Calculated properties

1. trigonal Bi₂Ge₂Te₅, neutral V_Te center (next to 6 Ge), 36-atom cell, μ_i = μ_i(pure element): r²SCAN+rVV10 defect formation enthalpy ΔH_f 2.58 eV
2. AlLiNi₂O₆ (space group No. 12): HSE06 calculated direct band gap 2.93 eV
3. KSbSe₂ (space group No. 15): r2SCAN heat of formation -0.83 eV atom⁻¹
4. CHfNb₆ (space group No. 139): r²SCAN+rVV10 calculated energy gap 0.00 eV
5. Pa₃Sb₅V (space group No. 193): r²SCAN+rVV10 calculated density 10.02 g/cm^3, ΔE vs. competing phases -20 meV per atom, E_coh 5.00 eV atom⁻¹, electronic DOS g(E_F) 0.47 per eV per atom
6. RaBaPb2O6 (space group Imm2): r2SCAN calculated density 9.03 g/cm^3, ΔE vs. competing phases 2 meV per atom, E_coh 4.50 eV atom⁻¹
7. Cs₂S₃ (space group No. 36): r²SCAN+rVV10 (remark: without LO-TO splitting) maximum zone-center phonon frequency (no LO-TO splitting) 464 cm-1
8. C₄Ta₃Zr (space group No. 65): r2SCAN heat of formation -0.79 eV atom⁻¹
9. LaCu2O4 (space group C2/c), start: r²SCAN: spin-polarised G0W0 from r²SCAN energy separation from the CBM up to the lowest empty d state in one-shot GW on r2SCAN 0.00 eV
10. NaCl-type SbSn: RPBE D(E) averaged from about 0.2 eV below to about 0.2 eV above E_F 0.486 states/eV per atom, mean Fermi velocity ⟨v_F⟩ 12.82 10⁵ m/s
11. I₅La (space group No. 98): r2SCAN calculated density 4.07 g/cm^3, E_coh 2.82 eV atom⁻¹
12. IInTe (space group No. 59): r²SCAN+rVV10 volume per atom 35.1 Å^3/atom; vs experiment: IInTe (P21/c): volume = 38.96 Å³/atom (diffraction)